When the (221) face of Fe3Al (triiron aluminide) (Pm-3n) is calculated with r²SCAN, the surface formation energy is 2.2 J/m². We ran r²SCAN on CsTl2AsO4 (Imm2) and found that its electric field gradient (EFG) Vzz at arsenic nuclei is 1.60 ×10²¹ V/m², its ηQ(As) is 0.40, its absolute value of eQV_zz/h at the arsenic nucleus is 12.0 MHz and its highest-frequency As NQR line is 6.16 MHz. When a neutral cadmium vacancy defect in ordered Mg0.5Cd0.25Zn0.25S (I-42m) (Cd-rich) is calculated with r²SCAN, the formation energy is 4.7 eV. We ran HSE06 on Ca2OsO6 (P-3) and found that its calculated electronic band gap is 2.0 eV. When titanium incorporated on the tantalum sublattice (site 1 of 2) in HfTa2MoC3 (R3m) (sublattice concentration 1/8) is calculated with r²SCAN, the substitutional energy is -0.5 eV. We ran r2SCAN with HSE06 band edges on a platinum vacancy defect in pyrite platinum pernitride (reservoirs: phases into which the host would decompose) (remark: further charges may be stable) and found that its defect formation energy at the valence band maximum (q = +2) is 2.83 eV, its defect formation energy at the valence band maximum (q = +1) is 3.35 eV, its defect formation energy at the valence band maximum (q = 0) is 4.16 eV, its defect formation energy at the valence band maximum (q = -1) is 5.22 eV, its defect formation energy at the valence band maximum (q = -2) is 6.65 eV and its defect formation energy at the valence band maximum (q = -3) is 8.37 eV. When ordered AgInSe0.5S1.5 (C2) is calculated with strained cells' levels (r2SCAN, without spin-orbit coupling), the conduction-band deformation potential is 4.2 eV. We ran r2SCAN+rVV10 on SrCaMnSe3 (Cmcm) and found that its electron effective mass for density of states calculations is 0.64 m₀, its conduction-band effective DOS at 300 K is 1.3e+19 cm⁻³, its energy difference from the first conduction band to the next with the same spin is 0.32 eV, its mh is 3.4 m₀, its DOS effective mass m*_DOS (holes) is 6.8 m₀ and its NV (300 K) is 4.5e+20 cm⁻³. When non-crystalline SiB1.326 (mass density 2.421 g cm⁻³) is calculated with r2SCAN+rVV10 (remark: a learned potential made the glass), the harmonic heat capacity at 100 K is 0.254 J/g·K, the harmonic heat capacity at 150 K is 0.455 J/g·K, the harmonic heat capacity at 200 K is 0.630 J/g·K, the harmonic heat capacity at 250 K is 0.774 J/g·K, the harmonic heat capacity at 300 K is 0.887 J/g·K and the harmonic heat capacity at 400 K is 1.04 J/g·K. When Mn3Ge (P63/mmc) is calculated with r²SCAN, the D(E) averaged from about 0.2 eV below to about 0.2 eV above EF is 0.728 states/eV per atom, the spin polarization near EF is -28.37 % and the largest local magnetic moment (spin contribution) is 3.522 Bohr magnetons. Experiment gives it an ordered moment of 2.2 μB (for Mn, give or take 0.1, at 10 K, by polarised neutron diffraction, on a single crystal). When CsPuCl5 (C2/c) is calculated with r2SCAN+rVV10, the b-axis hole mass mh,b is 2.2 m₀, the hole effective mass at 11° from the normal to the ab plane is 3.6 m₀ and the hole effective mass at 11° from the a axis is 10 m₀. We ran r2SCAN+rVV10 on NaUO3Cl (P21/m) and found that its mh* along a is 3.2 m₀ and its b-axis hole mass mh,b is 3.5 m₀.